formula; symmetry; case; theory; remark; result; lab value
intermetallic LuGa; Cmcm; -; r2SCAN; -; "optical absorption per unit volume of a small spherical particle in water between 400 and 700 nm 21 μm²/μm³; optical absorption per unit volume of a small spherical particle in water between 700 and 1350 nm 6.6 μm²/μm³"; -
Zn2CsBO3Cl2; R32; -0.5% biaxial strain parallel to (0001); PBEsol; -; mean atomic volume 23 A^3/atom; -
cubic GaFeMn2; -; -; HSE06; doubtful; "average DOS within approximately ±0.2 eV of the Fermi level 0.352 states/eV per atom; spin polarization near the Fermi level 58.24 %; largest single-site spin moment (m_max) 3.772 μ_B"; -
Cd3AsCl3; Pm; -; r2SCAN; -; mean atomic volume 31 A^3/atom; Cd3AsCl3 (Pnma): volume 26.93 Å³/atom (diffraction)
sodium platinum scandium oxide (Na4PtSc3O8); C2/m; -; r²SCAN shifted to the HSE06 gap; -; "n (λ = 589 nm, E nearly ⊥ ab) 1.93; refractive index nb at 589 nm 2.12; refractive index at 589 nm for light polarized at 5° to a 2.23"; -
ScZr2N2; Immm; -; r2SCAN; -; "ρ_calc 5.848 g/cc; average distance from each atom to its closest neighbor 2.247 angstrom; lattice constant a 3.272 angstrom; b lattice parameter 4.529 angstrom; c lattice constant 9.790 angstrom; average Zr-site bond length (4 nearest neighbors) 2.254 angstrom"; -
Se3S2; Cc; -; HSE06; -; "ε∞ 4.84; index of refraction 2.20; birefringence Δn 0.491; below-bandgap Fresnel reflectance 0.141; αe 21.8 Å³ per formula unit"; -
calcium molybdenum oxide (Ca2MoO5); I4mm; -; MACE-MPA-0+D3(BJ) (machine-learned potential); without LO-TO splitting; highest optical phonon frequency at Γ 851 cm^-1; -
intermetallic Co4Pt3Ni; Immm; -; r²SCAN-L; doubtful: it includes the strain energy of another functional's geometry; enthalpy of formation -0.1 eV/atom; -
barium vanadium oxide (Ba8V7O22); C2/m; neutral vanadium monovacancy (v_V), 4i site at (0.05, 0, 0.13), V-rich conditions; r²SCAN+U; -; ΔM_tot -5 μ_B; -
NaCaSb; F-43m; -; r2SCAN; -; "onset energy of strong light absorption (abs. coeff. 10/μm) 2.411 eV; 589 nm reflectivity 27.02 %; real refractive index (589 nm) 3.165; optical extinction coefficient at a wavelength of 589 nm 0.020; real refractive index (193 nm) 1.119; optical extinction coefficient at a wavelength of 193 nm 1.408"; -
barium tungsten nitride (Ba3W2N6); I4/mmm; -; r2SCAN; -; enthalpy of formation -1.0 eV/atom; -